DFT results

Al3 Pt4 Si1 Sr2 [P4̄m2, no. 115] by r²SCAN => average volume per atom 19 Å^3/atom
Li1 Rb1 Se1 [P4/nmm, no. 129] by r²SCAN => average volume per atom 27 Å^3/atom
Cd1 Se2 Te2 Zn3 [R3m, no. 160] by HSE06 => average volume per atom 27 Å^3/atom
Co4 Nb8 Sb3 Sn1 [Cm, no. 8] by PBEsol => average volume per atom 17 Å^3/atom
Cd1 F6 Sn1 V1 [P3̄1c, no. 163] by r2SCAN+U => average volume per atom 15 Å^3/atom
scheelite lutetium niobate by BEEF-vdW => average volume per atom 12 Å^3/atom
O7 Ta2 Zr1 [C2/c, no. 15] by HSEsol => average volume per atom 12 Å^3/atom
Al2 Ga1 Zn5 [Pbam, no. 55] by r²SCAN => average volume per atom 15 Å^3/atom
Zr2Pt2Se5Te3 [Pm] by r2SCAN+rVV10 => average volume per atom 25 Å^3/atom
O7 Rb2 Sr1 Ta2 [I4/mmm, no. 139] by r²SCAN => average volume per atom 15 Å^3/atom
As1 Ni1 O3 [Pnma, no. 62] by r²SCAN (remark: not the ground state; doubtful: the cells may be in different spin or electronic states, so their differences needn't come from the stated change) => average volume per atom 10 Å^3/atom
Zr2InAl [P4/mmm], -0.5% biaxial strain in the (100) plane by HSE06 => average volume per atom 20 Å^3/atom
C₅H₇ClNO₄PZn [P2₁/c, no. 14] by r2SCAN+rVV10 => average volume per atom 11 Å^3/atom; vs observed: volume 11.25 Å³/atom (298 K, diffraction)
Ra2LuRuO6 [Fm-3m] by r²SCAN => average volume per atom 15 Å^3/atom
La2 Pt4 Sc3 [P2₁/c, no. 14] by r²SCAN => average volume per atom 22 Å^3/atom
As4 Ba1 Ge2 Rh2 [Pc, no. 7] by r²SCAN => average volume per atom 22 Å^3/atom